compound	symmetry	case	method	remark	theoretical electronic band gap [eV]	lab value
trigonal W2Pb2S5Se3	#156	under 0.5 GPa pressure	hybrid DFT (HSE06)	-	0.0	-
triclinic C14H12N6S2	#2	-	hybrid DFT (HSE06)	-	3.2	-
trigonal SrAg2Te2	#164	-	vdW-DF3-opt2	-	0.8	-
trigonal NbW3SSe7	#156	under 4.5 GPa pressure	HSE12s	-	0.0	-
SnSiO4	P312	-1.5% biaxial strain in the (0001) plane	hybrid DFT (HSE06)	doubtful: the cell's symmetry or starting geometry may have kept it from a lower structure	3.7	-
tetragonal Cu3Al3SiSe8	#81	-	RS-DDH	-	2.6	-
wurtzite MgSe	P63mc	-	hybrid DFT (HSE06)	-	3.7	MgSe (zinc blende, F-43m): band gap 4.05 eV (300 K)
orthorhombic Cd2ZnSe3	#44	-	hybrid DFT (HSE06)	-	1.6	Cd2ZnSe3 (alloy, P63mc): band gap 1.99 eV (295 K, photoluminescence)
rhombohedral MoBO3	#167	-	hybrid DFT (HSE06)	-	3.1	-
triclinic Rb2AuBr2Cl2	#2	-	hybrid DFT (HSE06)	-	1.6	-
monoclinic NaLiUSe3	#12	-	hybrid DFT (HSE06)	-	2.2	-
monoclinic Zn2VO3(PO4)	#8	-	hybrid DFT (HSE06)	-	3.9	-